Calculated properties

Ba3YMo2O9 in Cm, no. 8 by r2SCAN+U -> average Ba Bader charge 1.58 e, average Y Bader charge 2.18 e, average Mo Bader charge 2.48 e, average O Bader charge -1.32 e
MoH2F8 in Cmc21, no. 36 by r2SCAN+rVV10 -> average volume per atom 11.5 Å³/atom
Li2In2SiSe6 in Cc, no. 9, r2SCAN+rVV10 optimized structure by HLE17 -> computed smallest valence-to-conduction band separation at the same k-point 2.11 eV [experiment: band gap 2.54 eV (powder)]
Cr2GeVS6 in R3 by DFT-r2SCAN -> mean Cr Bader volume 9.7 Å3, mean Ge Bader volume 11.6 Å3, mean V Bader volume 10.3 Å3, mean S Bader volume 22.2 Å3
AgSiTeO6 in C2/c, (010) surface, ending in Si over 2 O and 2 O, from the bulk band edges by DFT-r2SCAN -> surface electron affinity χ 5.55 eV
AgNb4S8 in R3m, no. 160 by r2SCAN+rVV10 -> bulk modulus K 58 GPa
TiVO4 in I-4m2, no. 119 by MS0 -> net magnetization 0.17 μ_B/atom
ScPt6Cu5 in P2/m, no. 10 by DFT-r2SCAN -> Vzz(Sc) -1.95 ×10²¹ V/m², EFG asymmetry parameter η at the Sc site 0.01, size of the Sc NMR quadrupolar coupling CQ 10.4 MHz, maximum scandium nuclear quadrupole resonance (NQR) frequency 2.23 MHz
SrGdAuTe2Se in Cmcm by r2SCAN+rVV10 -> average Sr Bader charge 1.50 e, average Gd Bader charge 1.78 e, average Au Bader charge -0.34 e, average Te Bader charge -0.98 e, average Se Bader charge -1.00 e
Y2O2IBr in P4mm by r2SCAN+rVV10 -> me* 1.90 m0
Zr3Ag2Zn4 in P-3m1 by DFT-r2SCAN -> bulk modulus K 112 GPa
Ti8ON4 in P-4m2 by DFT-r2SCAN -> ħω_p,a 2.9 eV, c-axis plasma frequency 3.0 eV